Reported measurements

| formula | unit cell volume, experimental |
|---|---|
| TbVO4 (I41/amd, Z = 4, diffraction) | 326 Å³, or 13.58 Å³ per atom |
| Bi2Ti2O7 (pyrochlore, Fd-3m, 88 atoms per cell, neutron diffraction) | 1118 Å³, or 12.71 Å³ per atom |
| Hf5Si3 (Mn5Si3 type, P63/mcm, Z = 2) | 299.2 Å³, or 18.70 Å³ per atom |
| EuRh2Si2 (I4/mmm, Z = 2, 300 K, synchrotron powder diffraction) | 171.1 Å³, or 17.11 Å³ per atom |
| K3Nb3Ge2O13 (P-62m, Z = 2, diffraction) | 593.9 Å³, or 14.14 Å³ per atom |
| LaTl (B2, Pm-3m, 2 atoms per cell) | 60.24 Å³, or 30.12 Å³ per atom |
| TaSnO3 (Pm-3m, Z = 1, diffraction) | 58.41 Å³, or 11.68 Å³ per atom |
| Zn3P2 (D5_9 type, P42/nmc, Z = 8) | 756.3 Å³, or 18.91 Å³ per atom |
| CaMoO4 (scheelite, I41/a, Z = 4, powder, 1273 K, HT-XRD Rietveld) | 327.7 Å³, or 13.65 Å³ per atom |
| CePt3Si (tetragonal, non-centrosymmetric, P4mm, 5 atoms per cell, quoted experimental structure) | 90.23 Å³, or 18.05 Å³ per atom |
| Ho (P63/mmc, 2 atoms per cell) | 62.21 Å³, or 31.10 Å³ per atom |
| KAsOF4 (P21/c, 28 atoms per cell, diffraction) | 402.7 Å³, or 14.38 Å³ per atom |
| Pd2Sr (C15 Cu2Mg type, Fd-3m, 24 atoms per cell) | 479.3 Å³, or 19.97 Å³ per atom |
| GdRuSi (CeFeSi type, P4/nmm, 6 atoms per cell) | 114.7 Å³, or 19.11 Å³ per atom |
| Ba2NiWO6 (Fm-3m, Z = 4, diffraction) | 524.8 Å³, or 13.12 Å³ per atom |
| BaSe3 (P-421m, Z = 2, single crystal, single-crystal X-ray diffraction) | 225.8 Å³, or 28.22 Å³ per atom |
| C10H9I3N2 (P-1, Z = 2, 100 K, diffraction) | 674.4 Å³, or 14.05 Å³ per atom |
| ZnTe (F-43m, Z = 4, 300 K) | 227 Å³, or 28.37 Å³ per atom |
| SmNiIn (Fe2P type, P-62m, Z = 3) | 189.2 Å³, or 21.02 Å³ per atom |
| CoS (NiAs type, P63/mmc, Z = 2) | 51.73 Å³, or 12.93 Å³ per atom |
| H10C5N2O (Cc, Z = 4, 200 K, diffraction) | 672.5 Å³, or 9.34 Å³ per atom |
| ZnGa2Te4 (alloy, I-42m, Z = 2, 295 K, synchrotron powder X-ray diffraction) | 414.1 Å³, or 29.58 Å³ per atom |
| HoBi2IO4 (P4/mmm, 8 atoms per cell, diffraction) | 145.2 Å³, or 18.15 Å³ per atom |
| C16H22Cl6F2N2Sn (P-1, Z = 1, 293 K, diffraction) | 584.5 Å³, or 11.93 Å³ per atom |
| LiMnO2 (Pmmn, Z = 2, diffraction) | 73.83 Å³, or 9.23 Å³ per atom |
| CSNF5 (Pnma, Z = 4, diffraction) | 465.9 Å³, or 14.56 Å³ per atom |
| TiCo2 (MgNi2 type (C36), P63/mmc, Z = 8, X-ray diffraction) | 298.7 Å³, or 12.45 Å³ per atom |
| C11H8O3 (P-1, 44 atoms per cell, 273 K, diffraction) | 436.6 Å³, or 9.92 Å³ per atom |
| PrRh2Si2 (ThCr2Si2-type body-centred tetragonal, I4/mmm, 10 atoms per cell, single crystal, powder x-ray diffraction) | 168.7 Å³, or 16.87 Å³ per atom |
| Ca3TiBe2Si2As6O20 (P-3c1, 68 atoms per cell, diffraction) | 914.6 Å³, or 13.45 Å³ per atom |
| LiFe6Ge6 (P6/mmm, Z = 3, diffraction) | 531.9 Å³, or 13.64 Å³ per atom |
| Mo5SiB2 (D81, I4/mcm, Z = 4) | 398.8 Å³, or 12.46 Å³ per atom |